HSE06 predicts that a F substitutional on O adjacent to an Y substitutional on Zr in ordered Hf₀.₅Zr₀.₅O₂ (Pc) (ordered alloy structure) has an E_bind (EF = Ev + Eg/2, positive = bound) of 0.40 eV and an E_bind (neutral pair from neutral constituents, positive = bound) of 5.07 eV. r2SCAN0 gives silver pyrosilicate (P2/c) (under uniaxial strain of +3% in the [010] direction) a computed minimum direct band gap of 2.723 eV and a median energy of optical excitations of 8.705 eV. r2SCAN gives Zr₃NiPdAuZn₃ (P6̄) an Im ε_inter at ħω = 0.5 eV of 78, an Im ε_inter at ħω = 0.75 eV of 33, an Im ε_inter at ħω = 1 eV of 26, an Im ε_inter at ħω = 1.25 eV of 24, an Im ε_inter at ħω = 1.5 eV of 25 and an Im ε_inter at ħω = 2 eV of 29. HSE06 gives YCoP2 (I-4m2) an elastic stiffness coefficient c13 of 99.93 GPa, an elastic stiffness coefficient c33 of 203.1 GPa, an elastic stiffness coefficient c44 of 100.8 GPa, a νH of 0.253, a polycrystalline longitudinal sound velocity of 6.783 km s⁻¹ and a transverse sound velocity vt of the polycrystalline aggregate of 3.900 km s⁻¹. r2SCAN with HSE06 band edges predicts that an Al substitutional on Zn in ZnRhF₅ (C2/c) (under the most favorable growth conditions for the defect) (remark: further charges may be stable) has a defect formation energy at mid-gap of 0.91 eV. HSE12 predicts that ZrTaSi (I4/mmm) (+1.5% shear strain between [001] and [100]) has a frequency of the lowest Γ-point optical mode (negative values denote imaginary frequencies) of 139.9 1/cm. dielectric-dependent PBE0 predicts that a film of a-Ca₂Y₂O₅ on 4H-SiC (remark: a learned potential made the glass) has a computed Eg (insulator) of 5.329 eV. r2SCAN gives the (100) surface of MgPt5Ge (P4/mmm) (ending in half a plane of MgPt2 over Pt3Ge) a direction-averaged surface stress (tensile positive) of 1.8 N/m. HISS+SOC gives W2S3Te (Pm) a computed minimum direct band gap of 1.647 eV. r2SCAN predicts that Ca₂Ir₄ZnP₃ (P4̄m2) has an elastic stiffness C11 of 235 GPa, an elastic stiffness C12 of 137 GPa, an elastic stiffness C13 of 138 GPa, an elastic stiffness C33 of 271 GPa, an elastic stiffness C44 of 60.4 GPa and an elastic stiffness C66 of 78.8 GPa. r2SCAN+rVV10 gives Y₃TeSe₂ (P3̄m1) an ε1 at 633 nm of -4.7 and an ε2 at 633 nm of 3.3. B3LYP predicts that Bi4Si3O12 (I-43d) has a mean atomic volume of 15.2 Å³ per atom. In experiments on it, the volume is 14.38 Å³/atom (diffraction). r2SCAN predicts that MgZnPdO₄ (Imma) has an avg. on-site spring constant k of Mg of 205 N/m, an avg. on-site spring constant k of Zn of 161 N/m, an avg. on-site spring constant k of Pd of 602 N/m and an avg. on-site spring constant k of O of 233 N/m. r2SCAN predicts that MgHfPt2 (Fm-3m) has a bare conduction-electron plasma energy Ep of 7.08 eV, a lowest plasmon energy of 12.39 eV, a −ε′/ε″ (633 nm) of 1.9, a solar absorptance at zero transmittance of 29 %, a visible transmittance T_vis at a film thickness of 10 nm of 61 % and a mean imaginary part of the interband dielectric function from 800 to 2500 nm of 26. r2SCAN gives Yb₂Te₄O₁₁ (C2/c) an elastic stiffness C11 of 156 GPa, an elastic stiffness C12 of 33.7 GPa, an elastic stiffness C13 of 44.3 GPa, an elastic stiffness C22 of 137 GPa, an elastic stiffness C23 of 44.5 GPa and an elastic stiffness C33 of 80.8 GPa. r2SCAN gives Ag₃(AsF₆)F₆ (P1̄) a mean atomic volume of 14.1 Å³ per atom. r2SCAN gives Cu₂MgRh₄S₈ (R3̄m) a copper electric field gradient (Vzz) of -2.06 ×10²¹ V/m², an asymmetry parameter of the electric field gradient at Cu of 0.00, a magnitude of the Cu quadrupole coupling constant of 10.9 MHz, a highest pure quadrupole resonance frequency of copper of 5.47 MHz, a magnesium electric field gradient (Vzz) of -1.82 ×10²¹ V/m² and an asymmetry parameter of the electric field gradient at Mg of 0.00. r2SCAN predicts that CoInSn (Fddd) has a number of electrons in occupied 5s states per Sn atom of 1.4, a tin 5s band centre (filled states only, Fermi level at zero) of -7.30 eV, a number of electrons in occupied 5p states per Sn atom of 2.6 and a tin 5p band centre (filled states only, Fermi level at zero) of -3.88 eV. HSE06 gives Zr₆MoCu (Pmmm) a N(E) within ~0.2 eV of EF of 0.857 states/eV per atom. r2SCAN predicts that Sc₆OsO₁₂ (R3̄) has an Os-site μ_spin magnitude (incl. SOC) of 0.84 μB. HSE06 with spin–orbit coupling gives rock-salt PbSe (Fm-3m) a Seebeck coefficient α at room temperature without doping of -6 μV K⁻¹, a Seebeck coefficient α at 600 K without doping of -8 μV K⁻¹ and a Seebeck coefficient α at 900 K without doping of -5 μV K⁻¹. r2SCAN with spin–orbit coupling gives electrons in AgIn3P2Se2 (P-4m2) (remark: The undoped crystal's own electrons and holes change the coefficient by 10 μV/K or more up to 10¹⁸ per cm³ at 900 K, and the second set's often at heavier doping and lower temperature too. Those values hang on the gap, and on giving electrons and holes the same relaxation time. r2SCAN usually makes a gap too narrow. HSE06 gives these bands a gap of 0.92 eV) a (S²σ/τ)_max at room temperature of 0.98 ×10¹⁰ W/(m K² s), a (S²σ/τ)_max at T = 600 K of 2.8 ×10¹⁰ W/(m K² s) and a (S²σ/τ)_max at T = 900 K of 5.1 ×10¹⁰ W/(m K² s). r2SCAN gives Mn₂TeO₆ (P4₂/mnm) an OH adsorption free energy of 0.91 eV, an OER overpotential of 0.86 V, a ΔG_O* − ΔG_OH* of 2.09 eV and an absolute deviation of the OH* → O* reaction free energy from 1.6 eV of 0.49 eV. PBE0 predicts that a La substitutional on Hf adjacent to an Y substitutional on Hf in monoclinic hafnium oxide (remark: the host may rearrange around La_Hf–Y_Hf(0)) has a transition level ε(2−/0) measured from the VBM of 1.54 eV.